| formula | space group | system | theory | remark | result | expt. |
|---|---|---|---|---|---|---|
| MgFeAs | No. 129 | - | r²SCAN | - | sunlight absorbed by an opaque piece 58 %; daylight through a 10 nm film 27 %; width of hyperbolic range 0.00 eV; mean interband ε2 from 800 to 2500 nm 8.2 | - |
| SrNpO₂(SeO₃)₂ | No. 2 | - | r²SCAN+U | - | nearest neighbours (Se–O) 1.67 Å; nearest neighbours (Np–O) 1.76 Å; nearest neighbours (Sr–O) 2.45 Å | - |
| NaLuZn₂F₈ | No. 97 | - | r²SCAN | - | electron mass (in the ab plane) 0.57 m_e; electron mass (along c) 0.54 m_e | - |
| VCoP | Pnma | - | r²SCAN | - | mean Bader basin volume (V) 9.3 Å³; mean Bader basin volume (Co) 10.5 Å³; mean Bader basin volume (P) 14.3 Å³ | - |
| Rb₂TcF₆ | No. 164 | - | r²SCAN | - | bulk over shear modulus 1.93; longitudinal sound speed 3.41 km/s; transverse sound speed 1.89 km/s; mean sound speed 2.10 km/s; Debye temperature 247 K; minimum lattice thermal conductivity 0.62 W/(m K) | - |
| In₆S₇ | No. 11 | -0.75% biaxial strain in the (010) plane | r²SCAN | - | volume 23 Å³/atom | unstrained In6S7 (P21/m): volume = 22.86 Å³/atom (diffraction) |
| B₂S₂O₉ | No. 5 | atomically thin sheet, 3 layers | SOGGA | - | surface ionization energy 9.4 eV | - |
| YBiO₄ | No. 88 | - | r²SCAN + spin-orbit coupling | The undoped crystal's own electrons and holes change the coefficient by 10 μV/K or more up to 10¹⁸ per cm³ at 900 K, and the second set's often at heavier doping and lower temperature too. Those values hang on the gap, and on giving electrons and holes the same relaxation time. r2SCAN usually makes a gap too narrow. HSE06 gives these bands a gap of 2.52 eV | undoped Seebeck coefficient (a, 900 K) -706 μV/K; undoped Seebeck coefficient (c, 900 K) -598 μV/K | - |
| NaUCl₆ | No. 12 | - | r²SCAN+rVV10 | - | effective density of valence states at 300 K 3.5e+21 per cm³; distance to the next valence band of its spin 0.99 eV; distance to the valence top of the other spin 1.04 eV | - |
| Pb₂SBr₂ | No. 63 | - | r²SCAN+rVV10 | - | theoretical least direct gap 2.20 eV; theoretical band gap with spin-orbit coupling 1.39 eV | - |
| monoclinic HfO₂ | - | Ba–La defect pair (Ba_{Hf}–La_{Hf}) | PBE0 | the host may rearrange around Ba_Hf–La_Hf(0); the host may rearrange around Ba_Hf–La_Hf(-1) | transition level above valence band (0/-1) 1.25 eV | - |
| Mg4VO5 | I4/m | - | r²SCANh | - | volume 9 Å³/atom | - |
| ZnCr₂TiO₆ | No. 146 | - | HSE06 | - | theoretical least direct gap 3.94 eV | - |
| NaLi₂O₉ | No. 44 | - | r²SCAN | - | volume 10 Å³/atom | - |
| Ag₃GeF₇ | No. 160 | +1.5% uniaxial strain along [11-20] | SevenNet-l3i5 (machine-learned potential) | - | energy relative to the unstrained cell 0.255 meV/atom; uniaxial stress, positive in tension 0.414 GPa | - |
| Cs₂AuI | No. 123 | - | PBEsol | - | bulk modulus 13 GPa | - |
| Zn₅SeS₄ | No. 156 | - | r²SCAN | - | isochoric specific heat at 298 K 0.426 J/(g K) | - |
| BaAg₂SnSe₃S | No. 1 | - | r²SCAN+rVV10 | - | mean on site force constant (Ag) 56 N/m; mean on site force constant (Ba) 53 N/m; mean on site force constant (Sn) 208 N/m; mean on site force constant (Se) 103 N/m; mean on site force constant (S) 104 N/m | - |
| RbLiHgTe₂ | No. 119 | - | r²SCAN+rVV10 | - | nearest neighbours (Hg–Te) 2.86 Å; nearest neighbours (Li–Te) 2.86 Å; nearest neighbours (Rb–Te) 3.83 Å | - |
| BaCaLaBiO₆ | No. 2 | - | r²SCAN | - | bulk modulus 116 GPa | - |
| Cu₆AuGa₂ | No. 71 | - | r²SCAN | - | volume 13 Å³/atom | - |
| SnTaO3 | C2 | electrons | HSE06 + spin-orbit coupling | - | Seebeck coefficient at 600 K (doping 1e+18 per cm³) -80 μV/K; Seebeck coefficient at 600 K (doping 1e+19 per cm³) -128 μV/K; Seebeck coefficient at 600 K (doping 1e+20 per cm³) -63 μV/K | - |
| tetragonal TiAl₃(101) on InSe(0001) [P-6m2] | - | - | r²SCAN+rVV10 | this method failed a lab check: work of separation | work of separation 1.19 J/m² | - |
| MgCd₂HgO₄ | No. 160 | - | HSE06 | - | mean electron mass 0.17 m_e | - |